First-principles data

According to r²SCAN with HSE06 band edges, a Li substitutional on Sr in P10 Si7 Sr1 (P1, triclinic) has a zero-phonon line for electron capture in charge state 0 of 0.88 eV, a lattice relaxation energy for electron capture by the 0 charge state of 0.33 eV, a mean phonon energy ħω for electron capture at q = 0 of 36 meV, a classical nonradiative multiphonon (NMP) barrier for electron capture in charge state 0 of 0.22 eV, an Eem (radiative e⁻ capture, initial charge 0) of 0.54 eV and a spectral width of the emission at T = 300 K (e⁻ capture, initial q = 0) of 0.33 eV.

According to r²SCAN+rVV10, Ba2 Ce1 S4 (Pbam, orthorhombic) has a number of 5p electrons per barium atom in filled states of 6.0, an occupied Ba 5p band center relative to the valence band maximum of -11.52 eV, a number of 5d electrons per cerium atom in filled states of 2.1, a number of 4f electrons per cerium atom in filled states of 1.0, an occupied Ce 4f band center relative to the valence band maximum of -0.47 eV and a number of 3p electrons per sulfur atom in filled states of 5.0.

According to r²SCAN+rVV10, CoPt(100) [P4/mmm] grown on NaAlF4(010) [Cmcm] has a minimum distance across the interface d_min of 2.40 angstrom and an interface dipole barrier of 1.83 eV.

According to DFT-r2SCAN, the (111) surface plane of Al16 Rh7 Zr6 (Fm-3m, cubic) (3 Zr termination above 3 Al) has a work function Φ of 3.9 eV.

According to r²SCAN+rVV10, C13H6CrO5 (P-1, triclinic) has a density of states effective mass for electrons of 5.2 m0, an effective density of states in the conduction band at 300 K of 2.9e+20 per cm³, a gap to the next-higher conduction band of 0.16 eV, a hole effective mass of 47 m0, a valence band DOS mass of 23 m0 and an effective density of states for holes at T = 300 K of 2.8e+21 per cm³.

According to DFT-r2SCAN, AcScO2Se (P4mm) has an effective mass of electrons in the (001) plane of 3.0 m0 and an electron effective mass along c of 0.31 m0.

According to DFT (LDA), kyawthuite (BiSbO4) (C2/c, monoclinic) (remark: without LO-TO splitting) has a highest-frequency Γ mode without LO–TO splitting of 751 cm-1. Experimentally, it has a highest zone-centre phonon of 783 cm⁻¹ (powder, Raman).

At the DFT-PBEsol level, Al1 B4 Cr4 In1 (C2/m, monoclinic) shows a computed band gap of 0.0 eV.